* CoPd3Zn4 (space group P4/mmm): DFT (r2SCAN) shear modulus of elasticity 51.4 GPa, Young's modulus of elasticity 139 GPa, Poisson ratio (ν) 0.35, density ρ 9.82 g/cm³, modulus of hydrostatic compression 155 GPa, universal anisotropy index A^U 3.8
* Li2Hg2In (space group P4/mbm): DFT (r2SCAN) N_5d(E_F) of Hg in states/(eV·Hg atom) 0.012, N_5s(E_F) of In in states/(eV·In atom) 0.10, N_5p(E_F) of In in states/(eV·In atom) 0.51
* SbI3 on TiNBr: r²SCAN+rVV10 with HSE06 band edges (remark: this method failed a lab check: barrier for holes) hole barrier from TiNBr into SbI3 -0.494 eV
* Ba2PbB2S6 (space group C2/m): r²SCAN+rVV10 calculated E_gap 1.54 eV
* orthorhombic DyCl3(021) grown on cubic CeO2(111): r²SCAN+rVV10 work of separation (WoS) 0.452 J/m^2, smallest cross-interface atomic separation 2.30 angstrom, interfacial dipole 1.26 eV
* HgPuO4 (space group P21/c): DFT (r2SCAN) [101] hole mass 1.4 m0, hole mass along the b-axis 7.2 m0, hole effective mass m_h* at 8° to the [10−1] axis 7.6 m0
* RbScGeS4 (space group P21/m): r²SCAN+rVV10 DOS effective mass m_d* of the conduction band 1.8 m0, effective density of states in the conduction band at 300 K 6.1e+19 per cm³, energy separation to the next conduction band 0.29 eV, hole eff. mass 1.3 m0, hole DOS mass m_dh 5.2 m0, effective density of states at the valence band edge at 300 K 3e+20 per cm³
* LiAg2US4 (space group P2/m): DFT (r2SCAN) band center ε_3p − E_VBM of occupied S states -3.09 eV
* Cs(H3PO4)(H2PO4) (space group P21/c): DFT (r2SCAN) average Bader volume per Cs atom 38.0 Å3, average Bader volume per H atom 1.3 Å3, average Bader volume per P atom 2.9 Å3, average Bader volume per O atom 18.1 Å3
* BaLa2(TeO6)(O2) (space group P-1): DFT (r2SCAN) Ba-projected mean phonon frequency 90 cm^-1, La-projected mean phonon frequency 143 cm^-1, Te-projected mean phonon frequency 254 cm^-1, O-projected mean phonon frequency 392 cm^-1
* green phase BaLu2CuO5: r²SCAN+U average volume per atom 13.1 Å3/atom; vs experiment: volume = 13.18 Å³/atom (diffraction)
* Al2CrO5 (space group C2/c), T/K = 600: r²SCAN+U phonon frequency at which cumulative κ_lat reaches 50% of the total 120 cm^-1, phonon frequency at which cumulative κ_lat reaches 90% of the total 361 cm^-1
* Yb4As2O (space group I4/mmm): DFT (r2SCAN) Fermi-level density of states 0.14 per eV per atom
* C16H8Cl2Cu2N4O2 (space group P-1): HSE06 with spin–orbit coupling (remark: The electrons are so heavy that they may hop rather than move in bands, which the calculation assumes) intrinsic σ/τ at 600 K 0.0026 ×10¹⁸ per Ω m s, intrinsic σ/τ at 900 K 0.047 ×10¹⁸ per Ω m s
* CaCu2Sb2 (space group I4/mmm): DFT (r2SCAN) real permittivity ε′ at 633 nm 3.4, imaginary part of the relative permittivity at 633 nm 10
* HfRhPt2 (space group P4/mmm): DFT (r2SCAN) CIE L* 76, color coordinate a* 5, CIELAB b* (+ yellow, − blue) -7, chroma in the CIE L*a*b* colour space 8
* As2Te3O11 (space group P-1): r²SCAN+rVV10 calculated E_gap 3.77 eV
* K4In2Si8O21 (space group P21/c): hybrid DFT (HSE06) calculated lowest direct bandgap 5.76 eV, calculated energy gap including spin-orbit interaction 5.75 eV
* Sn2GeO4 (space group P-1): r²SCAN+rVV10 density ρ 5.55 g/cm³, ΔE vs. competing phases 70 meV per atom, atomisation energy per atom 4.80 eV/atom
* Nb2CN (space group P-3m1): MACE-MPA-0 (machine-learned potential) average volume per atom 11.1 Å3/atom
* Cmcm Pd3S(001) on P21/c La2SiO5(010): r²SCAN+rVV10 smallest cross-interface atomic separation 2.03 angstrom
* BaBi2O4 (space group C2/m): r²SCAN+rVV10 and r²SCAN Fröhlich α (electrons) 1.92, electron polaron stabilization energy 95 meV, e⁻ polaron eff. mass 0.73 m0, effective LO phonon energy ħω_LO 50 meV
* hexagonal BaTiO3 (space group P63/mmc), holes: HSE06 with spin–orbit coupling Seebeck coefficient (1e+18 cm⁻³ doping, 900 K) 804 uV/K, Seebeck coefficient (1e+19 cm⁻³ doping, 900 K) 606 uV/K, Seebeck coefficient (1e+20 cm⁻³ doping, 900 K) 409 uV/K, Seebeck coefficient (1e+21 cm⁻³ doping, 900 K) 222 uV/K
* CaSc3In4 (space group R-3m): DFT (r2SCAN) N_3d(E_F) of Ca in states/(eV·Ca atom) 0.52, N_3d(E_F) of Sc in states/(eV·Sc atom) 1.14, N_5s(E_F) of In in states/(eV·In atom) 0.037, N_5p(E_F) of In in states/(eV·In atom) 0.22